Computed values

SCAN run on spinel CdCr2S4 [Fd-3m] finished: spin magnetic moment μS on the chromium atom = 2.74 μB; vs measured: ordered moment 3 μB (normal cubic spinel, single crystal, for Cr, 2 K, SQUID magnetometry)